First-principles data

crystal, space group, system, measured, method, remark, result
PtTa3, "Pm-3n, cubic", -, -, GGA-PBEsol, "doubtful: the average over energy may be far from the value at the Fermi level itself, and can even change the other way", density of states N(E) averaged over approximately EF ± 0.4 eV 0.996 states/eV per atom
monoclinic zirconia, -, Cl–Si defect pair (Cl_{O}–Si_{Zr}), -, HSE, the host may rearrange around Cl_O–Si_Zr(+3), association energy for Cl_{O}^+2 + Si_{Zr}^+1 ⇌ (Cl_{O}-Si_{Zr})^+3 (positive means attraction) 1.38 eV
As6MnRh, "C2/m, monoclinic", -, -, r²SCAN, -, formation energy per atom -0.3 eV atom⁻¹
Pt2RhRu, "P4mm, tetragonal", -, -, r²SCAN, -, 4d-projected local density of states at the Fermi level per eV per ruthenium atom 1.06; 4d-projected local density of states at the Fermi level per eV per rhodium atom 0.92; 5d-projected local density of states at the Fermi level per eV per platinum atom 0.61
Ag(O2)F, Cmcm, -, -, HSE, -, ε_inf 3.34; refractive index 1.83; double refraction 0.168; normal-incidence reflectance below the band gap 0.086; electronic polarisability 5.43 Å³ per formula unit
CsTe4, "P2_1/c, monoclinic", (001) surface, -, r²SCAN, -, specific surface energy 0.1 J m⁻²
ordered Zr0.5Ti0.5O2, "C2, monoclinic", under biaxial strain of +1.5% in the (001) plane, -, r²SCAN, doubtful: two programs disagree under PBEsol, largest O–ligand distance in the first coordination shell 2.184 angstrom
amorphous Ga2O3, -, "S on Ga's site, mean over sites, Fermi level at the valence band's top, against orthorhombic S8 and α-Ga", -, r²SCAN, the same calculation in HSE06 failed its lab check; a learned potential made the glass, formation energy in charge state +3 -0.99 eV; formation energy in charge state +2 1.62 eV; formation energy in charge state +1 1.99 eV; formation energy in charge state 0 4.81 eV
Mg2Pd2Pt4P, I4/mmm, -, -, r²SCAN, -, density of states at the Fermi energy including spin-orbit interaction 0.40 per eV per atom
Al7Ga4Y3, "C2/m, monoclinic", -, -, r²SCAN, -, reflectance at a wavelength of 450 nm 63 %; reflectance at a wavelength of 550 nm 64 %; reflectance at a wavelength of 633 nm 64 %; reflectance at a wavelength of 650 nm 63 %
YMg4Pd5, P4/mmm, -, -, r²SCAN, -, reflectance at a wavelength of 450 nm 53 %; reflectance at a wavelength of 550 nm 64 %; reflectance at a wavelength of 633 nm 67 %; reflectance at a wavelength of 650 nm 69 %
Cu3PtRuTa, "Cm, monoclinic", "ordered, space group Cm, 33% unlike pairs", -, GGA-PBEsol, -, formation energy per atom 0.0 eV atom⁻¹
BeO (beryllium oxide), "P6_3/m, hexagonal", -, "BeO (α, P63mc): formation enthalpy = -145.4 kcal/mol (298 K)", r²SCAN, -, formation energy per atom -2.9 eV atom⁻¹
Li2S6UV2, "C2/m, monoclinic", -, -, r²SCAN, -, maximum spin moment within an atomic sphere 1.91 Bohr magnetons
AlGa2Ni5, "I4/mmm, tetragonal", -, -, r²SCAN, -, 3d-projected local density of states at the Fermi level per eV per nickel atom 0.57; 4s-projected local density of states at the Fermi level per eV per gallium atom 0.025; 4p-projected local density of states at the Fermi level per eV per gallium atom 0.27; 3p-projected local density of states at the Fermi level per eV per aluminum atom 0.15
Al2Nb3, "P4/mbm, tetragonal", under an applied pressure of 10 GPa, -, LDA, -, atomic volume 16 Å³ per atom
InSbSe3, "Pnma, orthorhombic", -, "band gap = 0.92 eV (optical measurement); InSbSe3 (α, orthorhombic): density = 6.16 g/cm³", HSE06+D3, -, calculated Eg^dir 1.69 eV; calculated band gap with SOC 1.42 eV; density 6.16 g cm⁻³; formation energy with respect to competing phases -12 meV atom⁻¹
eta-N3Ta2, -, dilute O substituting for N, -, r²SCAN, "Another defect let the crystal relax to a form that is 3 meV per atom lower, so the crystal may be unstable, though in a metal so small a gain may come from the sampling of k-points; with a chemical potential of -1.02 eV for the replaced atom", ΔH_sol (elemental solute reference) -3.84 eV
IrTa2V, "Fm-3m, cubic", -, -, r²SCAN, -, shear modulus of elasticity 99 GPa; E 263 GPa
AuO2Y2, "I4/mmm, tetragonal", -, -, GGA-PBEsol, without LO-TO splitting, highest Γ-point phonon frequency 537 cm-1
CoMoTaTi, "P4mm, tetragonal", -, -, r²SCAN, -, net magnetization 0.0 μB/atom
Ag2Al2STe3, "C2, monoclinic", -, -, r2SCAN+rVV10, without LO-TO splitting, highest Γ-point phonon frequency 405 cm-1
NiPdSr6, "P-31c, trigonal", -, -, r²SCAN, -, strontium electric field gradient (Vzz) -5.62 ×10²¹ V/m²; size of the Sr NMR quadrupolar coupling CQ 41.5 MHz; highest NQR transition frequency for Sr 6.89 MHz
BaCN2 (barium cyanamide), "R-3m, rhombohedral", -, -, r²SCAN, -, Ba 5p orbital occupancy per atom 6.0; normalized first moment of the occupied Ba 5p projected density of states about the VBM -11.50 eV; C 2p orbital occupancy per atom 2.0; normalized first moment of the occupied C 2p projected density of states about the VBM -4.34 eV; N 2p orbital occupancy per atom 4.2; normalized first moment of the occupied N 2p projected density of states about the VBM -2.63 eV